DFT results

compound  symmetry  system  theory  remark  result  experiment
Au3Ni4In2  C2/m  -  PBEsol  -  volume per atom 14.6 Å3/atom  -
TlScSe2  R-3m  electrons  r2SCAN with spin–orbit coupling  The undoped crystal's own electrons and holes change the coefficient by 10 μV/K or more up to 10¹⁸ per cm³ at 600 K and up to 10¹⁹ at 900 K, and the second set's often at heavier doping and lower temperature too. Those values, of which some even have their sign reversed, hang on the gap, and on giving electrons and holes the same relaxation time. r2SCAN usually makes a gap too narrow. HSE06 gives these bands a gap of 0.88 eV  Seebeck coefficient S at T = 900 K and doping concentration 1e+18 cm⁻³ 139 μV K⁻¹; Seebeck coefficient S at T = 900 K and doping concentration 1e+19 cm⁻³ -490 μV K⁻¹; Seebeck coefficient S at T = 900 K and doping concentration 1e+20 cm⁻³ -409 μV K⁻¹; Seebeck coefficient S at T = 900 K and doping concentration 1e+21 cm⁻³ -218 μV K⁻¹  -
RaFeOsO6  P312  -  r2SCAN+U  -  basal-plane hole effective mass 6.1 m_e  -
HfCo4Au  F-43m  -  r²SCAN  -  Hf-site μ_spin magnitude (incl. SOC) 0.36 μB; Co-site μ_spin magnitude (incl. SOC) 1.76 μB; net spin magnetic moment including spin–orbit interaction 5.94 μB per formula unit  -
NiSi  Pmmn  (100) slab, 8.8 Å thick film  r²SCAN  -  calculated band-gap energy 0.00 eV  bulk NiSi (Pnma): band gap 0 eV (a metal, no gap)
TiGeO4  I41/amd  -  r²SCAN  -  Hill-averaged shear modulus GH 75.48 GPa; Young's modulus E in the Hill approximation 203.8 GPa; elastic stiffness coefficient c11 345.2 GPa; elastic stiffness coefficient c12 156.2 GPa; elastic stiffness coefficient c13 169.5 GPa  -
Ba2YGeS5  Cmc21  free holes  r2SCAN with spin–orbit coupling  The undoped crystal's own electrons and holes change the coefficient by 10 μV/K or more up to 10²¹ per cm³ at 300 K, up to 10²¹ at 600 K and up to 10²¹ at 900 K, and the second set's often at heavier doping and lower temperature too. Those values, of which some even have their sign reversed, hang on the overlap, and on giving electrons and holes the same relaxation time. r2SCAN can close a real gap. HSE06 gives these bands no gap  peak thermoelectric power factor per relaxation time at room temperature 0.041 ×10¹⁰ W/(m K² s); peak thermoelectric power factor per relaxation time at 600 K 2.2e-06 ×10¹⁰ W/(m K² s); peak thermoelectric power factor per relaxation time at 900 K 0.00079 ×10¹⁰ W/(m K² s)  -
TaNbW4Mo2  P-4m2  -  r²SCAN  -  (ρλ)_max (worst transport axis) 10.9 ×10⁻¹⁶ Ω m²  -
RbGaVF6  P312  -  r2SCAN+U  -  calculated band-gap energy 2.21 eV  -
ZrGeSeTe3  Cmc21  two-dimensional structure, 1-layer  r2SCAN+D3(BJ)  -  cleavage energy 0.36 J m-2  -
Fe5O3F7  C2  -  r2SCAN+U  -  spin splitting between the valence band edges 1.13 eV; width of the fully spin-polarized energy window above the CBM 0.23 eV  -
La3As2O7Br  P42/mnm  -  r2SCAN shifted to the HSE06 gap  -  static refractive index n(0) 1.94; ε∞ 3.74; real refractive index (589 nm) 1.98; long-wavelength refractive-index anisotropy 0.000; double refraction for 589 nm light 0.001; Abbe no. 33  -